Simulation summary

At the r2SCAN level, tetragonal ZrRh4Zn2Al [P4/mmm] shows an electron-phonon coupling parameter λep of 0.12, a share of the total EPC constant due to the three lowest-frequency phonon branches of 29 %, a superconducting critical temperature Tc of 0.00 K, a Tc^aniso of 0.00 K, a γ (with electron-phonon mass enhancement) of 5.3 mJ/(K² mol of formula units) and a Fermi-level density of states g(EF) summed over spin of 0.25 per eV per atom.

At the r2SCAN level, tetragonal PrOs2Si2 [I4/mmm] shows an electron-phonon coupling parameter λep of 0.29, a share of the total EPC constant due to the three lowest-frequency phonon branches of 31 %, a critical temperature for superconductivity with the 4f electrons treated as nonmagnetic of 0.00 K, a Tc (anisotropic gap, no 4f moments) of 0.00 K, a γ (with electron-phonon mass enhancement) of 7.0 mJ/(K² mol of formula units) and a Fermi-level density of states g(EF) summed over spin of 0.46 per eV per atom.

At the r2SCAN level, tetragonal LiRuSn4 [I4/mcm] shows an electron-phonon coupling parameter λep of 0.46, a share of the total EPC constant due to the three lowest-frequency phonon branches of 10 %, a superconducting critical temperature Tc of 0.62 K, a Tc^aniso of 0.71 K, a critical temperature Tc estimated with McMillan's equation of 0.70 K and an Allen–Dynes Tc of 0.71 K.

At the r2SCAN level, monoclinic Ti6CN5 [C2/m] shows an electron-phonon coupling parameter λep of 0.52, a share of the total EPC constant due to the three lowest-frequency phonon branches of 15 %, a superconducting critical temperature Tc of 3.4 K, a Tc^aniso of 3.6 K, a critical temperature Tc estimated with McMillan's equation of 3.8 K and an Allen–Dynes Tc of 3.9 K.

According to r2SCAN, tetragonal YZn3Si [I4mm] has an electron-phonon coupling parameter λep of 0.20, a share of the total EPC constant due to the three lowest-frequency phonon branches of 34 %, a superconducting critical temperature Tc of 0.00 K, a Tc^aniso of 0.00 K, a γ (with electron-phonon mass enhancement) of 2.5 mJ/(K² mol of formula units) and a Fermi-level density of states g(EF) summed over spin of 0.18 per eV per atom.

At the r2SCAN level, MgNiSi2 [P21/m] shows an electron-phonon coupling parameter λep of 0.34, a share of the total EPC constant due to the three lowest-frequency phonon branches of 29 %, a superconducting critical temperature Tc of 0.00 K, a Tc^aniso of 0.11 K, a γ (with electron-phonon mass enhancement) of 3.6 mJ/(K² mol of formula units) and a Fermi-level density of states g(EF) summed over spin of 0.28 per eV per atom.

At the r2SCAN level, tetragonal SrLa2Ag3 [P4/mmm] shows an electron-phonon coupling parameter λep of 0.59, a share of the total EPC constant due to the three lowest-frequency phonon branches of 37 %, a superconducting critical temperature Tc of 0.99 K, a Tc^aniso of 1.0 K, a critical temperature Tc estimated with McMillan's equation of 1.1 K and an Allen–Dynes Tc of 1.2 K.

According to PBEsol, tetragonal Mn7Pd9 [I4/mmm] has a minority-spin electron-phonon coupling constant λ of 0.059 and a minority-spin transport electron-phonon coupling constant of 0.066.

At the r2SCAN level, hexagonal BaAu2 [P6/mmm] shows an electron-phonon coupling parameter λep of 0.29, a share of the total EPC constant due to the three lowest-frequency phonon branches of 67 %, a superconducting critical temperature Tc of 0.00 K, a Tc^aniso of 0.00 K, a γ (with electron-phonon mass enhancement) of 2.4 mJ/(K² mol of formula units) and a Fermi-level density of states g(EF) summed over spin of 0.27 per eV per atom.

At the PBEsol with spin–orbit coupling level, rhombohedral Ta4C3 [R3m] shows an electron-phonon coupling parameter λep of 0.24, a share of the total EPC constant due to the three lowest-frequency phonon branches of 27 %, a superconducting critical temperature Tc of 0.00 K, a Tc^aniso of 0.00 K, a γ (with electron-phonon mass enhancement) of 4.3 mJ/(K² mol of formula units) and a Fermi-level density of states g(EF) summed over spin of 0.21 per eV per atom.

At the r2SCAN level, orthorhombic Ca3Pd [Pnma] shows an electron-phonon coupling parameter λep of 0.15, a share of the total EPC constant due to the three lowest-frequency phonon branches of 24 %, a superconducting critical temperature Tc of 0.00 K, a Tc^aniso of 0.00 K, a γ (with electron-phonon mass enhancement) of 5.9 mJ/(K² mol of formula units) and a Fermi-level density of states g(EF) summed over spin of 0.54 per eV per atom.

At the r2SCAN level, Zr5Ga3O [P63/mcm] shows an electron-phonon coupling parameter λep of 0.83, a share of the total EPC constant due to the three lowest-frequency phonon branches of 31 %, a superconducting critical temperature Tc of 5.8 K, a Tc^aniso of 6.3 K, a critical temperature Tc estimated with McMillan's equation of 6.2 K and an Allen–Dynes Tc of 6.5 K.

At the r2SCAN level, orthorhombic TbCoSi2 [Cmcm] shows an electron-phonon coupling parameter λep of 0.48, a share of the total EPC constant due to the three lowest-frequency phonon branches of 26 %, a critical temperature for superconductivity with the 4f electrons treated as nonmagnetic of 1.1 K, a Tc (anisotropic gap, no 4f moments) of 1.2 K, a critical temperature Tc from McMillan's formula with 4f magnetism ignored of 1.3 K and a superconducting transition temperature from the Allen–Dynes equation without 4f moments of 1.3 K.

At the r2SCAN level, tetragonal Nb4N5 [I4/m] shows an electron-phonon coupling parameter λep of 2.19, a share of the total EPC constant due to the three lowest-frequency phonon branches of 73 %, a superconducting critical temperature Tc of 16 K, a Tc^aniso of 17 K, a critical temperature Tc estimated with McMillan's equation of 11 K and an Allen–Dynes Tc of 13 K.

According to r2SCAN, hexagonal GaZr3N2 [P63/mmc] has an electron-phonon coupling parameter λep of 0.62, a share of the total EPC constant due to the three lowest-frequency phonon branches of 12 %, a superconducting critical temperature Tc of 4.4 K, a Tc^aniso of 5.0 K, a critical temperature Tc estimated with McMillan's equation of 5.1 K and an Allen–Dynes Tc of 5.2 K.

According to r2SCAN, orthorhombic Y8Si11 [Imm2] has an electron-phonon coupling parameter λep of 0.35, a share of the total EPC constant due to the three lowest-frequency phonon branches of 11 %, a superconducting critical temperature Tc of 0.12 K, a Tc^aniso of 0.17 K, a critical temperature Tc estimated with McMillan's equation of 0.14 K and an Allen–Dynes Tc of 0.14 K.

At the r2SCAN level, orthorhombic LaSn [Cmcm] shows an electron-phonon coupling parameter λep of 0.37, a share of the total EPC constant due to the three lowest-frequency phonon branches of 40 %, a superconducting critical temperature Tc of 0.00 K, a Tc^aniso of 0.12 K, a γ (with electron-phonon mass enhancement) of 4.6 mJ/(K² mol of formula units) and a Fermi-level density of states g(EF) summed over spin of 0.72 per eV per atom.

At the r2SCAN level, tetragonal Ir2ZnAl [P4/mmm] shows an electron-phonon coupling parameter λep of 0.12, a share of the total EPC constant due to the three lowest-frequency phonon branches of 46 %, a superconducting critical temperature Tc of 0.00 K, a Tc^aniso of 0.00 K, a γ (with electron-phonon mass enhancement) of 2.3 mJ/(K² mol of formula units) and a Fermi-level density of states g(EF) summed over spin of 0.22 per eV per atom.

At the PBEsol with spin–orbit coupling level, tetragonal CaMgAu5 [I-4m2] shows an electron-phonon coupling parameter λep of 0.32, a share of the total EPC constant due to the three lowest-frequency phonon branches of 32 %, a superconducting critical temperature Tc of 0.00 K, a Tc^aniso of 0.00 K, a γ (with electron-phonon mass enhancement) of 7.7 mJ/(K² mol of formula units) and a Fermi-level density of states g(EF) summed over spin of 0.35 per eV per atom.

According to r2SCAN, orthorhombic Nb4Mo3Ru [Pmmm] has an electron-phonon coupling parameter λep of 0.30, a share of the total EPC constant due to the three lowest-frequency phonon branches of 15 %, a superconducting critical temperature Tc of 0.00 K, a Tc^aniso of 0.00 K, a γ (with electron-phonon mass enhancement) of 13 mJ/(K² mol of formula units) and a Fermi-level density of states g(EF) summed over spin of 0.52 per eV per atom.

At the PBEsol with spin–orbit coupling level, tetragonal CaPtSi3 [I4mm] shows an electron-phonon coupling parameter λep of 0.44, a share of the total EPC constant due to the three lowest-frequency phonon branches of 28 %, a superconducting critical temperature Tc of 0.64 K, a Tc^aniso of 0.67 K, a critical temperature Tc estimated with McMillan's equation of 0.80 K and an Allen–Dynes Tc of 0.81 K. In the lab, it shows a superconducting temperature of 2.3 K (from the heat capacity's onset, on a polycrystal with impurity phases).

At the r2SCAN level, hexagonal Zr3O [P6322] shows an electron-phonon coupling parameter λep of 0.75, a share of the total EPC constant due to the three lowest-frequency phonon branches of 31 %, a superconducting critical temperature Tc of 5.9 K, a Tc^aniso of 6.0 K, a critical temperature Tc estimated with McMillan's equation of 6.5 K and an Allen–Dynes Tc of 6.7 K.